Compound; Symmetry; Case; Method; Remark; Result
BaLaAgSe2S; Cmcm; Ba vacancy; DD-RSH-CAM; -; "transition level above valence band (0/-2) 0.58 eV; transition level below conduction band (0/-2) 2.03 eV"
Ca3Sc2Ge3O12; Ia-3d; -; a hybrid's calculation of manganese's light (HSE06 ΔSCF on r2SCAN+U's structure, scaled to measurement); -; energy of Mn²⁺'s emission 2.23 eV
Ba3Sc2F12; P4/mbm; -; DFT-r2SCAN; -; "electron density of states mass 8.6 m_e; effective density of conduction states at 300 K 6.3e+20 per cm³; distance to the next conduction band 0.00 eV; hole mass 8.0 m_e; hole density of states mass 6.5 m_e; effective density of valence states at 300 K 4.1e+20 per cm³"
monoclinic NbTi5O12; #12; neutral hydrogen in an interstitial position, 36-atom cell, from the pure elements; DFT-HSE06; doubtful: it includes the strain energy of another functional's geometry; formation energy 0.86 eV